| Crystal | Space group | System | Functional | Conduction-band effective mass [m0] | observed |
|---|---|---|---|---|---|
| trigonal AgCuCl₂ | P3m1 | (0001) biaxial strain, ε = +2.4% | LDA | 0.18 | - |
| wurtzite BeSe | - | - | PBEsol | 0.39 | - |
| cubic Ba₂ZnTeO₆ | Fm3̄m | - | r2SCAN+rVV10 | 0.25 | - |
| tetragonal Li₂CN₂ | I4/mmm | - | r2SCAN | 0.75 | - |
| cubic SrZrO₃ | Pm3̄m | at a pressure of 20 GPa | PBEsol | 0.45 | - |
| zinc-blende CdSe | - | under uniaxial strain of -2.4% in the [001] direction | PBEsol | 0.05 | CdSe (F-43m): electron mass = 0.119 m_e (film, doped, 10.5 nm, 4.2 K, cyclotron resonance) |
| CuAu-ordered Ga₀.₅Al₀.₅N | - | - | PBE | 0.23 | - |
| cubic NaLi₂Sb | Fm3̄m | - | LDA | 0.26 | - |
| cuprite Cu₂O | - | under biaxial strain of -1.5% in the (001) plane, other dimensions fixed | WC | 0.95 | unstrained Cu2O (cuprite, Pn-3m): electron mass = 1 m_e (single crystal, 1.2 K, magneto-absorption up to 32 T with exciton level fit) |
| tetragonal SrMoS₄ | I4₁/a | - | r2SCAN | 0.91 | - |
| Mg2RbAgF6 | P4/mmm | 2 + 2 superlattice | PBEsol | 0.72 | - |
| triclinic PdSBr₂ | P1̄ | - | r2SCAN | 1.12 | - |
| sphalerite (ZnS) | - | (001) biaxial strain, ε = +1.6% | PBEsol | 0.17 | unstrained ZnS (zincblende, F-43m): electron mass = 0.34 m_e (average mass at zone centre) |
| hexagonal Na₃Sb | P6₃/mmc | under biaxial strain of +2% in the (0001) plane, other dimensions fixed | rSCAN | 0.10 | - |
| famatinite Ga₀.₇₅Al₀.₂₅As | - | - | GLLB-SC | 0.07 | - |
| tetragonal Ba₂SrTi₃O₉ | P4/mmm | under uniaxial strain of -4.5% in the [100] direction | PBEsol | 0.57 | - |